Pt2Te3 (C2/m), Ge-on-Pt substitution (Ge(Pt)) (next to 3 Pt and 3 Te), 1/12 substitution by optB88-vdW (remark: doubtful: it includes the strain energy of another functional's geometry) => substitution energy 1.00 eV
CsLaCo2Ni2Ge4 (P-4m2) by r2SCAN => volume 20.8 Å³/atom
TbPO4 (I41/amd), F on O's site, in the growth that favours it most by r2SCAN with HSE06 band edges => formation energy with Fermi level at valence band top (charge +1) -2.44 eV, formation energy with Fermi level at valence band top (charge 0) 2.65 eV, formation energy with Fermi level at valence band top (charge -1) 7.03 eV
Mg3WON3 (Pm-3m) by r2SCAN => contrast of the reflectance between polarisations at 633 nm 0 points, mean ε2 of the transitions between bands from 800 to 2500 nm 0.5, mean absorption of a small sphere in water from 700 to 1350 nm 35.8 μm² per μm³, mean absorption of a small sphere in water from 400 to 700 nm 6.2 μm² per μm³
SrLa2Cu2O7 (I4/mmm) by r2SCAN => mass that the first step gives off as O2 1.6 %
DyTaN2 (P63/mmc), (20-21) slab by r2SCAN => surface energy 2.25 J/m2
CuCoSnSe4 (Imma), +3% equibiaxial strain in (001), other strain components zero by PBEsol => density of states within about 0.4 eV of the Fermi level 0.420 states/eV per atom, energy relative to the unstrained cell 18.41 meV/atom, mean in-plane stress, positive in tension 4.462 GPa
Cs2SiSe4 (C2/m), holes by r2SCAN + spin-orbit coupling => Seebeck coefficient at 600 K (doping 1e+18 per cm³) 670 μV/K, Seebeck coefficient at 600 K (doping 1e+19 per cm³) 472 μV/K, Seebeck coefficient at 600 K (doping 1e+20 per cm³) 274 μV/K, Seebeck coefficient at 600 K (doping 1e+21 per cm³) 84 μV/K
Rb2MgSnF6 (Fm-3m) by r2SCAN => volume 16.6 Å³/atom
SnPtSe4 (C2/m) by PET-MAD-S 1.6 (machine-learned potential) (remark: doubtful: it includes the strain energy of another functional's geometry) => energy of formation -0.43 eV/atom
Co3Ni4Pt (P4/mmm), (101) slab by r2SCAN => work function 4.66 eV
NaIn(SeO4)2 (C2/m) by r2SCAN => volume 14.2 Å³/atom
Al2Ge2O7 (C2/c), compare: mixture by RPBE => volume in RPBE 12.27 Å³ per atom, formation energy in RPBE -2.073 eV per atom; vs observed: volume = 11.39 Å³/atom (diffraction)
Sr2MgAu2 (C2/m) by r2SCAN => colour CIELAB (L*) 86, colour CIELAB (a*) -2, colour CIELAB (b*) 4, colour CIELAB (C*) 4
Rh7IrPt4 (P-3m1) by r2SCAN => mean Bader basin volume (Rh) 13.6 Å³, mean Bader basin volume (Ir) 14.6 Å³, mean Bader basin volume (Pt) 15.4 Å³
sulfur (Cmme) by HSE06+D3 (remark: without LO-TO splitting) => top optical phonon 774 cm-1; vs observed: S (Fddd): highest zone-centre phonon = 476.8 cm⁻¹ (vibrational spectroscopy below 20 K)
Sr2CaCl6 (P42/mnm) by r2SCAN+rVV10 => energy of formation -2.83 eV/atom
Mn5Ir (C2/m) by r2SCAN => nearest neighbours (Mn–Mn) 2.64 Å, nearest neighbours (Mn–Ir) 2.66 Å
Sr2MnNbO6 (C2/m) by HSE06 => electronic permittivity 4.70, refractive index 2.17, birefringence 0.136, reflectance below the gap 0.136, electronic polarisability 16.5 Å³ per formula unit
CaAl2GeO6 (P21/c) by r2SCAN => net moment 0.00 μB/atom
Y3VPt12 (P4/mmm) by r2SCAN => net moment 0.05 μB/atom
CuAg2ZnGa (Imm2) by r2SCAN => energy of formation 0.00 eV/atom
Y4GaN3 (P63/mmc) by r2SCAN => mean Bader basin volume (Y) 14.2 Å³, mean Bader basin volume (Ga) 31.5 Å³, mean Bader basin volume (N) 16.4 Å³
MoSe3SBr (P-1) by HSE06 => computed band gap 1.87 eV